Simulation summary

Within HSE06+D3, tetragonal HgBeS2 [I-42d, no. 122] is found to have a total magnetic moment per atom of 0.00 μB/atom.

Within r2SCAN meta-GGA, cubic Ta3Cr3N [Fd-3m, no. 227] is found to have a phonon free energy Fph(50 K) of 45 meV/atom, a phonon free energy Fph(100 K) of 43 meV/atom, a phonon free energy Fph(200 K) of 30 meV/atom, a phonon free energy Fph(298 K) of 7 meV/atom, a phonon free energy Fph(600 K) of -103 meV/atom and a phonon free energy Fph(1000 K) of -308 meV/atom.

Within HSE03, MgAgInTe3 [Cm] is found to have an effective mass of electrons of 0.13 m_e.

tetragonal TaMoN [P4/nmm, no. 129] was studied in r2SCAN meta-GGA, where its cell volume per atom equals 12.3 Å³/atom. Experiment gives it a volume of 12.34 Å³/atom (diffraction).

Within r2SCAN meta-GGA, V5Mo4Re [P4/mmm] is found to have a density of states at the Fermi energy including spin-orbit interaction of 0.54 per eV per atom.

triclinic Cu3Mo2O9 [P-1, no. 2] was studied in r2SCAN shifted to the HSE06 gap, where its RI at 589 nm (vibration direction 4° from b) equals 2.06, its RI at 589 nm (vibration direction 35° from a) equals 2.19 and its refractive index n for 589 nm light polarised at 32° to the c axis equals 2.23.

trigonal LGS (La3Ga5SiO14) [P3, no. 143] was studied in r2SCAN meta-GGA, where its √⟨u²⟩ per Cartesian component for La at 0 K equals 0.035 Å, its √⟨u²⟩ per Cartesian component for Ga at 0 K equals 0.039 Å, its √⟨u²⟩ per Cartesian component for Si at 0 K equals 0.042 Å and its √⟨u²⟩ per Cartesian component for O at 0 K equals 0.060 Å.

Within r2SCAN+rVV10, P-4m2 AlInAs2(100) [zincblende (110)] on F-43m LiAlGe(110) is found to have a separation work of 1.86 J/m^2, a shortest distance across the interface of 2.51 Å and a potential step due to the interface dipole of 0.51 eV.

Within r2SCAN meta-GGA, hexagonal ZrAsH [P-6m2, no. 187] is found to have a real part of the dielectric constant at a wavelength of 633 nm of 24 and an imaginary relative permittivity (2nk) at 633 nm of 13.

orthorhombic Rh2GeAs [Pmc2_1, no. 26] was studied in r2SCAN meta-GGA, where its superconducting critical temperature Tc at μ* = 0.10 equals 0.00 K and its superconducting critical temperature Tc at μ* = 0.16 equals 0.00 K.

orthorhombic Pd2Pt6Ga [Imm2, no. 44] was studied in r2SCAN meta-GGA, where its crystallographic density Dx equals 17.88 g cm⁻³, its average nearest-neighbor distance equals 2.728 Å, its unit-cell parameter a equals 3.917 Å, its b equals 8.299 Å, its c equals 8.302 Å and its average of the 12 shortest interatomic distances from the Ga site equals 2.742 Å.

Within r2SCAN+rVV10, a-Al0.4Ta0.37Zr0.18Si0.05O1.98 (remark: a learned potential made the glass) is found to have a constant-volume specific heat (harmonic approximation, 100 K) of 0.154 kJ/(kg K), a constant-volume specific heat (harmonic approximation, 150 K) of 0.240 kJ/(kg K), a constant-volume specific heat (harmonic approximation, 200 K) of 0.311 kJ/(kg K), a constant-volume specific heat (harmonic approximation, 250 K) of 0.366 kJ/(kg K), a constant-volume specific heat (harmonic approximation, 300 K) of 0.409 kJ/(kg K) and a constant-volume specific heat (harmonic approximation, 400 K) of 0.467 kJ/(kg K).

Within r2SCAN+rVV10, Mn2SCl2 [P-3m1] is found to have an energy offset ΔE to the next same-spin valence band of 0.00 eV.

Within r2SCAN+rVV10, cubic GaNb4Te4Se4 [F-43m, no. 216] is found to have a bulk modulus B of 61 GPa.

Within r2SCAN+rVV10, monoclinic C7H2F4N2O [P2_1/c, no. 14] is found to have a minimum H–N interatomic distance of 1.03 Å, a minimum C–O interatomic distance of 1.25 Å, a minimum C–F interatomic distance of 1.33 Å and a C–C nearest-neighbor distance of 1.38 Å.

rhombohedral CuInF6 [R-3, no. 148] was studied in r2SCAN and HSE06, where its max. polar LO freq. equals 621 cm-1.

Within a dielectric-dependent hybrid+SOC, the interface of β-Ga2O3 with β-In0.25Ga1.75O3 on a (010) β-Al0.5Ga1.5O3 substrate (remark: this method failed a lab check: barrier for holes) is found to have a VBM of β-Ga2O3 relative to β-In0.25Ga1.75O3 of -0.006 eV.

Within r2SCAN meta-GGA, tetragonal BaNd2ZnO5 [I4/mcm, no. 140] (for T = 600 K) is found to have a median phonon MFP for thermal transport of 8.0 nm, a median group velocity vg of the heat carriers of 2.6 km s⁻¹ and a τ_median of heat-conducting phonons of 3.0 ps.

tetragonal La3Mo2N6 [I4/mmm, no. 139] was studied in r2SCAN meta-GGA, where its λ_dip (reflectance) equals 650 nm and its reflectance at the dip minimum equals 17 %.

Within HISS, Fe substituting for Mg in MgSc3S [Pm-3m] (1 in 8) (remark: doubtful) is found to have a density of states N(E) averaged over approximately EF ± 0.4 eV of 0.544 states/eV per atom.

tetragonal La3GaO [P4/mmm, no. 123] was studied in r2SCAN meta-GGA, where its CIELAB lightness equals 83, its a* (CIELAB colour) equals 1, its colour coordinate b* equals 3 and its chroma in the CIE L*a*b* colour space equals 3.

Within r2SCAN+U, monoclinic Rb2UBr6 [P2_1/c, no. 14] is found to have an energy above hull (E_hull) of 0.0 meV/atom and a crystallographic density Dx of 4.22 g cm⁻³.

Within DSH, tetragonal cadmium indium oxide (CdIn2O4) [I4_1/amd, no. 141] is found to have a calculated largest energy gap near the Fermi level of 3.541 eV and a calculated gap between the highest occupied and lowest unoccupied levels of 3.541 eV.

Within r2SCAN with HSE06 band edges, a substitutional Cl impurity at the O site (Cl(O)) in calcite-type scandium orthoborate (remark: further charges may be stable) is found to have a trap level Et − Ev (+1/0) of 5.42 eV and a donor ionization energy (+1/0) of 0.88 eV.